Values from experiment

Task: give the experimental result for Ca2AlFeAsO3 (P4/nmm, 16 atoms per cell, polycrystal, powder X-ray diffraction).
Answer: cell volume V 212.4 Å³, or 13.28 Å³ per atom

Task: give the experimental result for C7H9NO4S (P-1, 44 atoms per cell, 295 K, diffraction).
Answer: cell volume V 402.3 Å³, or 9.14 Å³ per atom